Calculated properties

We ran r²SCAN+rVV10 on Ge2SiC in #166 (at 1 GPa) and found that its average volume per atom is 18 Å3/atom.

We ran r²SCANh, of the electrons alone, at long wavelengths on AlZnON in #92 and found that its optical birefringence is 0.001 and its refractive index (RI) is 2.127.

When CaZnC2O6 in #81 is calculated with an estimate of Ce³⁺'s light (PBEsol ΔSCF and a learned potential's force constants, scaled to measurement), the predicted energy of the 5d–4f luminescence of Ce³⁺ is 3.47 eV.

We ran HSE06 hybrid DFT on Sr5Te2S3 in #164 and found that its computed bandgap energy is 2.1 eV.

When fluorite-type PbF2 is calculated with revPBE, the static dielectric constant κ is 52. In the lab, it shows a static permittivity of 29 (fluorite, single crystal, 298 K).

When AgB4O6F in #5 is calculated with r²SCAN with spin–orbit coupling, the r2SCAN-calculated gap including spin-orbit effects is 3.90 eV.

We ran r2SCAN meta-GGA on Cu2MgSiSe4 in I-42m (remark: signs depend on the cell's orientation) and found that its bare electronic contribution to r41 is 1.23 pm/V and its bare electronic contribution to r63 is 1.36 pm/V.

When a tetragonal Nb5Ge3 (110) contact on brownmillerite-type Ca2Al2O5 (010) is calculated with r²SCAN+rVV10 with HSE06 band edges (remark: this method failed a lab check: a barrier's change between two metals on one substrate), the Φ_Bn is 1.13 eV and the Φ_Bp is 4.16 eV.